How well do first-principles methods describe Ruddlesden-Popper Sr2TiO4 (I4/mmm)?

### Highest zone-center phonon (calculated without LO-TO splitting)
| source | value | notes |
|---|---|---|
| lab | 578 cm⁻¹ | powder, Raman |
| HSE06 | 575 cm⁻¹ | calculated |
| r2SCAN+rVV10 | 570 cm⁻¹ | calculated |
| PBEsol | 556.8 cm⁻¹ | calculated |
| AM05 | 553 cm⁻¹ | calculated |
| r2SCANh | 575 cm⁻¹ | calculated |
| MS2 | 566 cm⁻¹ | calculated |
| rVV10 | 537 cm⁻¹ | calculated |
| revPBE+D3 | 551 cm⁻¹ | calculated |
| BEEF-vdW | 532 cm⁻¹ | calculated |
| PBE | 536.9 cm⁻¹ | calculated |
| PBE0 | 577 cm⁻¹ | calculated |
| LDA | 575 cm⁻¹ | calculated |
| r2SCAN | 564 cm⁻¹ | calculated |
| PET-MAD, harmonic, on a structure that the potential relaxed and DFT didn't | 564 cm⁻¹ | calculated |

### Heat capacity at 300 K
| source | value | notes |
|---|---|---|
| lab | 144 J/(mol K) | heat capacity, 298 K |
| r2SCAN, quasi-harmonic to first order, at constant pressure, with the electrons' part, if any | 146.3 J/(K mol Sr2TiO4) | calculated |
| r2SCAN | 146.3 J/(K mol Sr2TiO4) | calculated |

### Static dielectric constant
| source | value | notes |
|---|---|---|
| lab | 39.41 | tetragonal Ruddlesden-Popper n=1, ceramic, Hakki-Coleman dielectric resonator |
| PBE+D3 | 69.3 | calculated |
| r2SCAN | 59.7 | calculated |
| r2SCAN+D3(BJ)-ATM | 52.66 | calculated |
| LDA+U | 37.59 | calculated |
| revPBE+D3 | 68.2 | calculated |
| r2SCAN+D4 | 55.2 | calculated |
| PBE | 105.5 | calculated |
| HSE06 | 64.6 | calculated |
| LDA | 52.1 | calculated |
| r2SCAN+rVV10 | 49.5 | calculated |
| PBEsol | 59.3 | calculated |
| PBE0 | 66.5 | calculated |
| r2SCAN+D3 | 51 | calculated |
| HSEsol | 48 | calculated |

### Lattice constant c
| source | value | notes |
|---|---|---|
| lab | 12.561 Å | tetragonal layered perovskite, powder, from SrCO3 + TiO(OH)2, annealed 1100 C, X-ray diffraction |
| lab | 12.6 Å | K2MgF4 type |
| lab | 12.593 Å | tetragonal layered perovskite, powder, from SrCO3 + TiO2, annealed 1100 C, X-ray diffraction |
| r2SCAN | 12.59 Å | calculated |
| HSEsol | 12.44 Å | calculated |
| SCAN | 12.57 Å | calculated |
| PBE+D3 | 12.56 Å | calculated |
| BLYP | 12.78 Å | calculated |
| vdW-DF3-opt2 | 12.57 Å | calculated |
| HSE06 | 12.55 Å | calculated |
| vdW-DF2 | 12.87 Å | calculated |
| LDA | 12.37 Å | calculated |
| PBEsol | 12.52 Å | calculated |
| r2SCAN0 | 12.52 Å | calculated |
| PBE0 | 12.54 Å | calculated |
| PBE | 12.66 Å | calculated |
| AM05 | 12.52 Å | calculated |

### Band gap
| source | value | notes |
|---|---|---|
| lab | 3.52 eV | powder, 295 K, diffuse reflectance |
| lab | 3.33 eV | Ruddlesden-Popper n=1 layered perovskite, tetragonal, powder, UV-Vis diffuse reflectance |
| PBE | 1.99 eV | calculated |
| HSE06 | 3.52 eV | calculated |
| GW (G0W0@r2SCAN) | 3.97 eV | calculated |
| PBE0 | 4.31 eV | calculated |
| MS2 | 2.36 eV | calculated |
| mBJ | 2.95 eV | calculated |
| an optimally tuned hybrid with spin-orbit coupling | 4.04 eV | calculated |
| r2SCAN0, on the r2SCAN structure | 4.57 eV | calculated |
| GW (G0W0@PBEsol) | 3.93 eV | calculated |
| vdW-DF-C09 | 2.00 eV | calculated |
| r2SCAN0 | 4.66 eV | calculated |
| GW (G0W0@PBE) | 3.86 eV | calculated |
| mTASK, on the r2SCAN structure | 3.06 eV | calculated |
| r2SCAN | 2.43 eV | calculated |

### Volume
| source | value | notes |
|---|---|---|
| lab | 13.58 Å³/atom | diffraction |
| LDA | 12.96 Å³/atom | calculated |
| PBE+D3 | 13.57 Å³/atom | calculated |
| vdW-DF-C09 | 13.4 Å³/atom | calculated |
| r2SCAN0 | 13.36 Å³/atom | calculated |
| PBE | 13.95 Å³/atom | calculated |
| r2SCAN+U | 13.62 Å³/atom | calculated |
| TM | 13.72 Å³/atom | calculated |
| PBE0 | 13.49 Å³/atom | calculated |
| r2SCAN | 13.59 Å³/atom | calculated |
| MACE-MPA-0 (machine-learned potential) | 14 Å³/atom | calculated |
| HSE06 | 13.5 Å³/atom | calculated |
| SOGGA11 | 14.32 Å³/atom | calculated |
| BLYP | 14.29 Å³/atom | calculated |
| PBEsol | 13.44 Å³/atom | calculated |